Ac has a first ionization energy of 5.38 eV.

The first ionization energy of Rh is 7.46 eV.

What is the first ionization energy of Mg? It is 7.65 eV.

The first ionization energy of Fe is 7.90 eV.

No's first ionization energy is 6.63 eV.

What is the first ionization energy of Te? It is 9.01 eV.

The measured first ionization energy of Tb is 5.86 eV.

The first ionization energy of Os is 8.44 eV.

What is the first ionization energy of Hf? It is 6.83 eV.

The element Cd has a first ionization energy of 8.99 eV.